First-principles data

crystal, symmetry, case, experiment, theory, volume [Å³/atom]
SnS2, Ibam, -, -, r²SCAN+rVV10, 29.0
NaBaHfSbO6, P42/nnm, -, -, HSE, 13.3
monoclinic CoPtCu₁₀, C2/m, -, -, GGA-PBEsol, 11.6
monoclinic Sr₂Bi₂O₂S₃, C2/m, -, -, r²SCAN+rVV10, 22.4
orthorhombic Sc₂S₂BrI, Pmm2, -, -, PET-OMat-S+D3(BJ) (machine-learned potential), 26.5
TiSiC2, R3m, -1% biaxial strain in the (0001) plane, -, LDA, 11.1
rhombohedral BGa₃Al₃Sb₇, R3m, -, -, PET-OMat-S+D3(BJ) (machine-learned potential), 27.4
rhombohedral Li(CF₄)₃(PF₆), R3, -, -, r²SCAN+rVV10, 12.6
monoclinic LiMgScNb₆O₁₁, P2₁/m, -, -, r²SCAN, 12.0
tetragonal Ba₂Ca₂OSe₂F₂, I4/mmm, -, -, r²SCAN, 22.3
hexagonal V₄InGaC₂, P6̄m2, "m/n superlattice, m = 1, n = 1", -, MACE-MPA-0 (machine-learned potential), 12.7
monoclinic SrBiNbO₅, Cm, -, -, r²SCAN, 14.3
Zr2SnC MAX phase, P63/mmc, -, -, PBE0, 17.8
triclinic C₁₄H₁₀F₃NO, P1̄, -, -, r²SCAN+rVV10, 9.2
orthorhombic PtPd₂Zn, Pmmm, -, -, r²SCAN+SOC, 14.6
tetragonal CsRbNa₂S₂, P4mm, -, -, GGA-PBEsol, 28.3
rhombohedral Ca₂Pd₃As, R3̄m, -, -, r²SCAN, 18.8
orthorhombic FeAt₂, Ibam, -, -, r²SCAN+rVV10, 38.1
hexagonal Zn₇Al, P6̄m2, -, -, r²SCAN, 14.8
rhombohedral Cr₂SiOSe₄, R3m, -, -, r²SCAN+rVV10, 21.2
wurtzite CdS, -, -, volume 25.12 Å³/atom (diffraction), HSE, 25.5
orthorhombic Nb₆Cr₂Sn, Imm2, -1.5% isotropic strain within the (001) plane, -, PET-MAD-S 1.6 (machine-learned potential), 16.7
monoclinic Rb₂AgPa₂Se₆, C2/m, -, -, r²SCAN+rVV10, 32.3
monoclinic SrZn₂Br₆, C2/c, -, -, r²SCAN+rVV10, 31.7
tetragonal AgAuZnSiSe₄, I4̄, -, -, r²SCAN, 24.0
tetragonal Ra₂Cu₂Cm₂Ti₂O₁₁, P4/mmm, -, -, r²SCAN+U, 13.1
Li5Mn3O8, P1, -, -, r²SCAN+U, 8.5
trigonal Mn₄FeGe₃, P3̄1m, -, -, r²SCAN, 13.9
YB5O9, P21/c, -, -, r²SCAN, 9.2
cubic ZrFe₄Rh, F4̄3m, -, -, r²SCAN, 13.7
orthorhombic Ca₂Al₂O₅, Immm, -, -, GGA-PBEsol, 17.4
tetragonal CaAg₆Ga₂, P4/mmm, -, -, r²SCAN, 19.0